{"compound": "Mo3Ge2", "space_group": "P6_3/mmc", "method": "r2SCAN", "net magnetic moment [μB per atom]": 0.0}
{"compound": "LaYAgIn", "space_group": "F-43m", "method": "r2SCAN", "mean Bader charge (La) [e]": 1.30, "mean Bader charge (Y) [e]": 1.54, "mean Bader charge (Ag) [e]": -1.19, "mean Bader charge (In) [e]": -1.65}
{"compound": "Sc4PS4", "space_group": "I4/m", "method": "PBEsol", "volume [Å³ per atom]": 19}
{"compound": "Ca3Zn8", "space_group": "Immm", "method": "r2SCAN", "interband ε2 (3 eV)": 4.2, "interband ε2 (5 eV)": 4.5}
{"compound": "TaSbO4", "space_group": "Pna21", "method": "Meep, on r2SCAN+rVV10 with the gap of HSE06", "wire-grid extinction ratio at 193 nm [dB]": 35.1, "wire-grid transmittance at 193 nm [%]": 24}
{"compound": "SrMgPtGe2", "space_group": "I-4m2", "method": "HSE06", "formation energy [eV per atom]": -0.7}
{"compound": "YFe5Al", "space_group": "Pnma", "method": "r2SCAN", "net magnetic moment [μB per atom]": 1.7}
{"compound": "MgGa2SiN4", "space_group": "I-42m", "method": "mBJ", "hole mass (harmonic mean over directions) [m_e]": 1.095}
{"compound": "Mg4NiPt5", "space_group": "P4/mmm", "method": "r2SCAN", "volume [Å³ per atom]": 15}
{"compound": "MoWCu2Rh2", "space_group": "Imm2", "method": "PET-OMat-S (machine-learned potential)", "formation energy [eV per atom]": 0.2}
{"compound": "Hg3Zn2S2Te3", "space_group": "Imm2", "method": "PET-MAD-S 1.6 (machine-learned potential)", "volume [Å³ per atom]": 28}
{"compound": "Al-Ca-Si-O-N glass (cation ratio Al:Ca:Si = 54:30:16, N/(N+O) = 0.38)", "method": "r2SCAN+rVV10", "remark": "a learned potential made the glass", "electronic dielectric constant": 3.34, "static dielectric constant": 10.5}
{"compound": "Ti2ICl5", "space_group": "Amm2", "method": "r2SCAN+U+rVV10", "formation energy [eV per atom]": -1.7}
{"compound": "KErO2", "space_group": "R-3m", "system": "N on the O site", "method": "r2SCAN with HSE06 band edges", "zero phonon line (electron capture at charge 0) [eV]": 3.17, "relaxation energy (electron capture at charge 0) [eV]": 1.09, "mean phonon energy (electron capture at charge 0) [meV]": 44, "lower bound on the Huang Rhys factor (electron capture at charge 0)": 25.0, "classical barrier to nonradiative capture (electron capture at charge 0) [eV]": 0.99, "emission peak if radiative (electron capture at charge 0) [eV]": 2.08}
{"compound": "MgZn2N2", "space_group": "P-3m1", "method": "r2SCAN", "band gap's slope at 300 K (by thermal expansion) [meV/K]": -0.26, "band gap's zero point shift (by thermal expansion) [meV]": -47, "band gap's shift at 300 K (by thermal expansion) [meV]": -99}
{"compound": "MgHgTe2", "space_group": "R3m", "method": "AFQMC on cohesion (against r2SCAN+rVV10)", "correction by AFQMC to the cohesive energy [eV per atom]": -0.11}
{"compound": "Th(AsO4)Br", "space_group": "C2/m", "method": "r2SCAN shifted to the HSE06 gap", "refractive index at 589 nm (along b)": 1.83, "refractive index at 589 nm (along c)": 1.94, "refractive index at 589 nm (perpendicular to the bc plane)": 1.99}
{"compound": "Ni6SiO8", "space_group": "Fm-3m", "method": "r2SCAN+U", "density [g/cm³]": 5.94}
{"compound": "Lu3Pd5", "space_group": "Cmcm", "method": "r2SCAN", "mean Bader charge (Lu) [e]": 1.67, "mean Bader charge (Pd) [e]": -1.00}
{"compound": "MgCd2Te3", "space_group": "Cc", "system": "(010) surface, 6.9 Å film", "method": "r2SCAN+SOC", "remark": "doubtful: it includes the strain energy of another functional's geometry", "surface energy [J/m²]": 0.3}
{"compound": "BaAgAu2Ga", "space_group": "I-4m2", "method": "r2SCAN", "states at the Fermi level [per eV per atom]": 0.38}
{"compound": "diamond cubic Si", "space_group": "Fd-3m", "system": "In on Si's site next to Sb on Si's site", "method": "HSE06", "net spin moment (charge 0) [μB]": 0}
{"compound": "SnP3", "space_group": "R-3m", "method": "r2SCAN+rVV10", "density of states within about 0.2 eV of the Fermi level [states/eV per atom]": 0.211}
{"compound": "Zn3In2As2Se2S", "space_group": "Imm2", "method": "r2SCAN", "bulk modulus [GPa]": 62}
{"compound": "TiVN", "space_group": "P4/mmm", "method": "LDA", "density of states within about 0.2 eV of the Fermi level [states/eV per atom]": 0.781, "mean Fermi velocity [10⁵ m/s]": 2.813}
{"compound": "FeVO4 (iron vanadate)", "space_group": "Imma", "method": "r2SCAN+U", "electron mass (along a) [m_e]": 1.1, "electron mass (along c) [m_e]": 1.9, "electron mass (along b) [m_e]": 2.0}
{"compound": "Cs6H3IBr2", "space_group": "C2/m", "method": "r2SCAN+rVV10", "mean electron effective mass [electron masses]": 0.55}
{"compound": "cubic spinel CuIn5S8", "method": "r2SCAN", "calculated band gap [eV]": 0.4, "expt.": "CuIn5S8 (alloy, Fd-3m): band gap = 1.35 eV (0 K, intrinsic resistivity and Hall effect)"}
{"compound": "BaLaAuTe3", "space_group": "Pnma", "method": "r2SCAN+rVV10", "mean Bader basin volume (Ba) [Å³]": 27.5, "mean Bader basin volume (La) [Å³]": 23.1, "mean Bader basin volume (Au) [Å³]": 27.4, "mean Bader basin volume (Te) [Å³]": 39.6}
{"compound": "Be2(BO3)F", "space_group": "R-3c", "system": "(10-14) surface plane, O termination above Be, from the bulk band edges", "method": "HSE06", "surface ionization energy [eV]": 9.4}
{"compound": "RbZnBe3F9", "space_group": "P-6c2", "system": "at 300 K", "method": "r2SCAN", "median speed (heat carriers) [km/s]": 2.0}
{"compound": "NiInTaSe3", "space_group": "P2_1/m", "method": "r2SCAN", "interband ε2 (0.5 eV)": 15, "interband ε2 (0.75 eV)": 6.4, "interband ε2 (1 eV)": 5.7, "interband ε2 (1.25 eV)": 7.0, "interband ε2 (1.5 eV)": 7.3, "interband ε2 (2 eV)": 9.2}